{"compound": "monoclinic Pb₂NbO₈Se₂Cl", "space_group": "P2₁", "method": "DFT-PBE", "lattice constant a [Å]": 8.931, "lattice constant b [Å]": 5.497, "lattice constant c [Å]": 10.980, "cell angle β [degrees]": 112.86}
{"compound": "spinel Ga₂ZnO₄", "method": "r2SCANh", "lattice constant a [Å]": 8.304, "experiment": "a = 8.331 Å (spinel, single crystal)"}
{"compound": "hexagonal Zn₆Zr₂Sc", "space_group": "P6/mmm", "method": "DFT (r2SCAN)", "lattice constant a [Å]": 7.439, "lattice constant c [Å]": 3.200, "density [g/cm³]": 6.711, "mean distance to the nearest neighbour [Å]": 2.635}
{"compound": "hexagonal Cu₂La", "space_group": "P6/mmm", "method": "optB88-vdW", "lattice constant a [Å]": 4.336, "lattice constant c [Å]": 3.833, "experiment": "a = 4.346, c = 3.82 Å (300 K, powder X-ray diffraction)"}
{"compound": "trigonal CuZr₆Te₂", "space_group": "P31m", "system": "sulfur-for-tellurium substitution, 1 in 12", "method": "DFT (r2SCAN)", "lattice constant a [Å]": 7.628, "lattice constant c [Å]": 3.803, "mean distance from the doped site to its 9 nearest neighbours [Å]": 2.884, "change in volume per atom [%]": -1.067}
{"compound": "monoclinic AgScSrTe₃", "space_group": "P2₁/m", "method": "DFT (r2SCAN)", "lattice constant a [Å]": 8.680, "lattice constant b [Å]": 4.335, "lattice constant c [Å]": 9.901, "density [g/cm³]": 5.747, "mean distance to the nearest neighbour [Å]": 2.950, "β of the conventional cell [°]": 104.9}
{"compound": "c-Zr3N4", "space_group": "I-43d", "method": "HSEsol", "lattice constant a [Å]": 6.686, "experiment": "a = 6.74 Å (powder)"}
{"compound": "orthorhombic Ni₂La₃Ge₂", "space_group": "Immm", "method": "DFT (r2SCAN)", "lattice constant a [Å]": 4.318, "lattice constant b [Å]": 4.356, "lattice constant c [Å]": 17.64, "density [g/cm³]": 6.798, "mean distance to the nearest neighbour [Å]": 2.679}
{"compound": "wurtz-stannite GaCd₂AgS₄", "system": "germanium-for-sulfur substitution (site 1 of 3), 1 in 16", "method": "DFT (r2SCAN)", "lattice constant a [Å]": 8.279, "lattice constant b [Å]": 7.060, "lattice constant c [Å]": 6.494, "mean distance from the doped site to its 4 nearest neighbours [Å]": 2.589, "change in volume per atom [%]": 1.072}
{"compound": "SmNi2P2", "space_group": "Fmmm", "method": "DFT-PBEsol", "lattice constant a [Å]": 5.469, "lattice constant b [Å]": 5.475, "lattice constant c [Å]": 9.395, "density [g/cm³]": 7.785, "mean distance to the nearest neighbour [Å]": 2.404}
{"compound": "monoclinic Sn₃TiS₆Se₂", "space_group": "C2", "system": "at 0.5 GPa", "method": "DFT (r2SCAN)", "lattice constant a [Å]": 12.58, "lattice constant b [Å]": 7.366, "lattice constant c [Å]": 7.361, "density [g/cm³]": 4.442, "mean distance to the nearest neighbour [Å]": 2.516, "shortest distance from S to its first shell of neighbours [Å]": 2.389}
{"compound": "tetragonal NbGaBa₂O₆", "space_group": "P4/mmm", "system": "fluorine-for-oxygen substitution (next to 1 Ga and 1 Nb), 1 in 24", "method": "DFT (r2SCAN)", "lattice constant a [Å]": 4.031, "lattice constant c [Å]": 8.202, "mean distance from the doped site to its 2 nearest neighbours [Å]": 2.227, "change in volume per atom [%]": 0.353}